Simulation summary

Calculations on Y$_4$AlTeSe$_2$ (P2/m) with r2SCAN+rVV10 yield a density of states at the Fermi energy including spin-orbit interaction of 0.38 per eV per atom.
With r²SCAN, we obtain for LaThN$_2$I (P2$_1$/m) (at p = 3 GPa) an atomic volume of 25 Å³/atom.
With r2SCAN+U, we obtain for bismuth titanium tungsten oxide (BiTiWO$_6$) (C2) an avg. Bader charge (Bi) of 2.11 e, an avg. Bader charge (Ti) of 2.38 e, an avg. Bader charge (W) of 2.87 e and an avg. Bader charge (O) of -1.23 e.
Calculations on aluminum hafnium oxide (Al$_{31}$HfO$_{48}$) (R3) with r²SCAN yield a calculated band gap E$_g$ of 0.9 eV.
With r2SCAN+rVV10, we obtain for Ba2USbSe6 (P21/c) a net magnetic moment μ of 0.0 μB per atom.
With r²SCAN, we obtain for intermetallic LaY$_2$MgCo (P4/mmm) a La 5d partial density of states at the Fermi level per eV per La atom of 1.59, a La 4f partial density of states at the Fermi level per eV per La atom of 0.19, an Y 4d partial density of states at the Fermi level per eV per Y atom of 1.44 and a Co 3d partial density of states at the Fermi level per eV per Co atom of 0.41.
Calculations on silver copper palladium oxide (AgCu$_3$Pd$_4$O$_{12}$) (Im$\bar{3}$) with r²SCAN yield a Cu–O nearest-neighbor distance of 1.85 angstrom, a Pd–O nearest-neighbor distance of 2.02 angstrom and an Ag–O nearest-neighbor distance of 2.71 angstrom.
Calculations on Sr$_5$Bi$_2$OS (P4/mmm) with r2SCAN+SOC (remark: The undoped crystal's own electrons and holes change the coefficient by 10 μV/K or more up to 10¹⁸ per cm³ at 900 K, and the second set's often at heavier doping and lower temperature too. Those values hang on the gap, and on giving electrons and holes the same relaxation time. r2SCAN usually makes a gap too narrow) yield a ratio of electrical conductivity to relaxation time at 600 K without doping of 0.0029 ×10¹⁸ per Ω m s and a ratio of electrical conductivity to relaxation time at 900 K without doping of 0.054 ×10¹⁸ per Ω m s.
With PBEsol, we obtain for In$_4$NP$_3$ (R3m) a frequency of the lowest Γ-point optical mode (negative values denote imaginary frequencies) of 40.28 cm⁻¹.
With HSE06+SOC, we obtain for 2H delafossite AgInO$_2$ a ratio of electrical conductivity to relaxation time at 900 K without doping of 0.00068 ×10¹⁸ per Ω m s.
Calculations on potassium silver niobium selenide (KAg$_2$NbSe$_4$) (Ama2) with r2SCAN+rVV10 yield an E$_{hull}$ of 21 meV per atom, a cohesive energy of 3.84 eV atom⁻¹ and a mass per unit volume of 4.75 g cm⁻³.
With r²SCAN, we obtain for Au2(Se2O5)(SeO3)2 (C2/c) an atomic volume of 15 Å³/atom. When it is measured, the volume is 14.73 Å³/atom (diffraction).
Calculations on yttrium hafnium rhodium boride (Y$_2$HfRh$_5$B$_2$) (P4/mbm) with r²SCAN yield a Rh–B nearest-neighbor distance of 2.25 angstrom, a Hf–Rh nearest-neighbor distance of 2.78 angstrom and an Y–B nearest-neighbor distance of 2.80 angstrom.
Calculations on orthorhombic MoGe$_2$ with r2SCAN+SOC (remark: The undoped crystal's own electrons and holes change the coefficient by 10 μV/K or more up to 10²¹ per cm³ at 300 K, up to 10²¹ at 600 K and up to 10²¹ at 900 K, and the second set's often at heavier doping and lower temperature too. Those values, of which some even have their sign reversed, hang on the overlap, and on giving electrons and holes the same relaxation time) yield an intrinsic thermopower at 300 K of 3 μV/K and an intrinsic thermopower at 600 K of 1 μV/K.
With GW (G0W0 from PBE), we obtain for ordered Ge$_{0.5}$Si$_{0.5}$O$_2$ (P$\bar{4}$2$_1$m) a calculated band gap E$_g$ of 5.5 eV.
With r²SCAN, we obtain for strontium gold germanide (SrAu$_2$Ge) (Cmcm) an atomic volume of 22 Å³/atom.